{"formula": "Ga12MnY4", "sg": "Im-3m", "xc": "r²SCAN", "net magnetization [μ_B/atom]": 0.14}
{"formula": "Al4Si", "sg": "I4/m", "case": "(001) surface, 14.1 Å film", "xc": "PBEsol", "work function φ [eV]": 4.27}
{"formula": "vanadium dioxide(M2)", "sg": "C2/m", "xc": "r2SCAN+U", "B0 [GPa]": 218, "experiment": "VO2 (C2/m): bulk modulus 129.1 GPa (nanostructure, X-ray diffraction in a diamond anvil cell)"}
{"formula": "InZn2Ag", "sg": "Cm", "xc": "r²SCAN", "real dielectric function ε1(633 nm)": -22, "ε″(633 nm)": 23}
{"formula": "AlNiY3", "sg": "Pnma", "xc": "r²SCAN", "hyperbolic window width [eV]": 0.00, "interband ε2 averaged over 800–2500 nm": 40}
{"formula": "BaSrPt2O6", "sg": "P21/c", "xc": "r²SCAN", "E_f [eV atom⁻¹]": -1.72}
{"formula": "Ti–Al–C glass (40 at.% Ti, 35 at.% Al and 25 at.% C)", "xc": "r²SCAN", "remark": "a learned potential made the glass; this method failed its lab check", "κ_total at 300 K [W m-1 K-1]": 4.16, "electronic contribution to the thermal conductivity at 300 K [W m-1 K-1]": 3.33, "vibrational thermal conductivity at 300 K [W m-1 K-1]": 0.83}
{"formula": "bismuth arsenide (BiAs)", "sg": "R3m", "xc": "r2SCAN+rVV10", "volume [A^3/atom]": 27.9}
{"formula": "Ca2GeSiN4", "sg": "I-4", "case": "Li on Ca's site, site 2a at 0 0 0, in equilibrium with the phases into which the crystal would decompose", "xc": "r2SCAN with HSE06 band edges", "remark": "further charges may be stable", "midgap formation energy [eV]": 0.06}
{"formula": "Cs2Np2ZrSe6", "sg": "C2/m", "xc": "HSE06", "computed band gap Eg [eV]": 1.05}
{"formula": "P42/mnm MnF2(110) on Fm-3m MgO(100)", "xc": "r2SCAN+rVV10", "ideal work of separation (W_sep) [J/m^2]": 1.08, "shortest distance across the interface [Å]": 1.95, "dipole-induced potential shift at the interface [eV]": 1.57}
{"formula": "Fe2ZrSc", "sg": "Fm-3m", "xc": "r²SCAN", "density of states at the Fermi level [per eV per atom]": 1.12}
{"formula": "α-quartz silica", "sg": "P3221", "case": "Al–C complex (Al_Si–C_Si)", "xc": "HSE06", "remark": "some electrons of C_Si(-2) may be the host's own; the host may rearrange around C_Si(-2)", "binding energy for Fermi level at the conduction band minimum (energy released on pairing) [eV]": 0.10}
{"formula": "Nb2CaO4", "sg": "Pbcm", "xc": "r²SCAN", "E_f [eV atom⁻¹]": -2.93}
{"formula": "Li2MnBr6", "sg": "P-31m", "xc": "r2SCAN + spin-orbit coupling", "magnetic polarization J (spin only) [T]": 0.15}
{"formula": "MgAgLaTe3", "sg": "P21/m", "xc": "r2SCAN and r2SCAN+rVV10", "static relative permittivity": 19.5}
{"formula": "YRhAgZn", "sg": "F-43m", "xc": "SevenNet-0 (machine-learned potential)", "lowest optical-branch frequency at the BZ center (negative for an imaginary mode) [cm⁻¹]": 66.36}
{"formula": "Pt2Mo", "case": "(001) thin film, ~12 Å thick", "xc": "PBEsol", "unit cell dimension a [Å]": 2.746, "b-axis lattice constant [Å]": 3.932, "nearest-neighbor distance averaged over all atoms [Å]": 2.696, "out-of-plane distance between the outermost atoms [Å]": 10.83}
{"formula": "Ni2Tl2RbF7", "sg": "I4/mmm", "xc": "r2SCAN+U", "principal EFG component Vzz at the Rb site [×10²¹ V/m²]": 0.133, "asymmetry parameter η of the Rb EFG tensor": 0.00, "Rb quadrupolar coupling magnitude [MHz]": 0.430, "highest pure quadrupole resonance frequency of rubidium [MHz]": 0.215, "principal EFG component Vzz at the Tl site [×10²¹ V/m²]": 2.26, "asymmetry parameter η of the Tl EFG tensor": 0.00}
{"formula": "NiCoLa2O6", "sg": "R-3", "case": "(11-20) surface, 8.1 Å thick film", "xc": "MACE-MPA-0 (machine-learned potential)", "surface energy σ [J/m^2]": 0.84}
{"formula": "Mg8RhAu2", "sg": "C2/m", "xc": "r²SCAN", "L* value": 85, "CIE a*": -1, "CIELAB b* (+ yellow, − blue)": -4, "CIELAB chroma C*": 4}
{"formula": "IrNiLa", "sg": "Imma", "xc": "r²SCAN", "elastic constant C11 [GPa]": 194, "elastic constant C12 [GPa]": 113, "elastic constant C13 [GPa]": 135, "elastic constant C22 [GPa]": 230, "elastic constant C23 [GPa]": 116, "elastic constant C33 [GPa]": 184}
{"formula": "CuPt2Pd8", "sg": "C2/m", "xc": "r²SCAN", "E_f [eV atom⁻¹]": -0.03}
{"formula": "Be2MgBr6", "sg": "C2/c", "xc": "r2SCAN+rVV10 shifted to the HSE06 gap", "photon energy at which the direct absorption coefficient reaches 1 μm⁻¹ [eV]": 5.86, "computed E_onset − Eg [eV]": 0.13, "photon energy at which the direct absorption coefficient reaches 10 μm⁻¹ [eV]": 6.53, "589 nm absorption coefficient due to k-conserving transitions [per μm]": 0.00, "maximum theoretical PV efficiency for a 0.5-micrometer-thick absorber (direct absorption only) [%]": 0.0}
{"formula": "Mn2Al15C8", "sg": "P2/c", "xc": "r²SCAN", "density [g/cc]": 3.24, "decomposition energy (negative if stable) [meV/atom]": 76, "atomisation energy per atom [eV atom⁻¹]": 5.00, "N(EF) [per eV per atom]": 0.10}
{"formula": "laitakarite (Bi4Se3)", "case": "+3% biaxial strain parallel to (0001), zero out-of-plane strain", "xc": "SevenNet-0+D3(BJ) (machine-learned potential)", "lowest optical-branch frequency at the BZ center (negative for an imaginary mode) [cm⁻¹]": 21.49}
{"formula": "BaVS2O8", "sg": "R-3", "xc": "r2SCAN+U", "rigidity modulus [GPa]": 35.8, "Young modulus [GPa]": 89.5, "lateral contraction ratio ν": 0.25, "density [g/cc]": 4.06, "bulk modulus B [GPa]": 57.6, "universal elastic anisotropy (AU)": 1.4}
{"formula": "FeK3As2", "sg": "Ibam", "xc": "r2SCAN + spin-orbit coupling", "magnetocrystalline anisotropy K [MJ/m³]": 0.11, "magnetocrystalline anisotropy energy [meV per magnetic atom]": 0.13}
{"formula": "α-diniobium carbide", "sg": "Pnma", "case": "calculated at 300 K", "xc": "r²SCAN", "median vg (heat carriers, highest-κ direction) [km/s]": 1.8, "median lifetime of the phonons responsible for heat conduction along the easiest heat-flow direction [ps]": 62}
{"formula": "rutile-type CoF2 (100)/double perovskite Ca3WO6 (010) interface", "xc": "r2SCAN+rVV10 with HSE06 band edges", "hole barrier from CoF2 into Ca3WO6 [eV]": 0.31, "electron barrier from Ca3WO6 into CoF2 [eV]": 0.65}
{"formula": "NiPrGe", "sg": "Pnma", "xc": "r²SCAN", "volume [A^3/atom]": 19.4}
{"formula": "CuIrRhTa", "sg": "F-43m", "xc": "r²SCAN", "free-carrier plasma energy without interband screening [eV]": 3.02, "lowest-energy plasmon [eV]": 15.41, "solar absorptance of an opaque sample [%]": 43, "VLT (10 nm film) [%]": 22, "interband ε2 averaged over 800–2500 nm": 46}